Within HSE06, marcasite FeS2 (Pnnm) is found to have a theoretical band gap of 2.14 eV.
As measured, SiO2 (P3221) has a band gap of 9.0 eV (quartz, approximate). Within HSE06, α-quartz SiO2 (P3221) is found to have a theoretical band gap of 7.78 eV.
Within MS2, KTaS3 (No. 160) is found to have a theoretical band gap of 0.79 eV.
TiSnSe4 (P2/m) was studied in vdW-DF2, where its theoretical band gap equals 0.00 eV.
Measurements on Ga0.5In0.5N (alloy, wurtzite, P63mc) find a band gap of 1.75 eV (film, 295 K, optical absorption). Within PBE0@PBE, ordered Ga0.5In0.5N (No. 115) is found to have a theoretical band gap of 1.94 eV.
ordered ZnS0.5Se0.5 (No. 156) ((0001) in-plane biaxial strain of -1.5%, no out-of-plane cell relaxation) was studied in PBEsol, where its theoretical band gap equals 1.53 eV.
Within HSE06, Ta2VFe3Sb3 (No. 44) is found to have a theoretical band gap of 1.53 eV.
NaPF6 (sodium hexafluorophosphate) (No. 225) (+3% equibiaxial strain in (001)) was studied in vdW-DF-C09, where its theoretical band gap equals 6.88 eV.
GeTiO4 (P-4m2) (on the lattice of GeSnO4) was studied in GW (G0W0@PBE), where its theoretical band gap equals 2.46 eV.
Within r2SCAN, InBa2NbO6 (No. 123) is found to have a theoretical band gap of 0.43 eV.
Within r²SCAN+rVV10, SrGeSeS (No. 26) is found to have a theoretical band gap of 0.97 eV.
GaBNP (No. 156) ((0001) in-plane biaxial strain of +3%, no out-of-plane cell relaxation) was studied in HSE06@PBE, where its theoretical band gap equals 1.11 eV.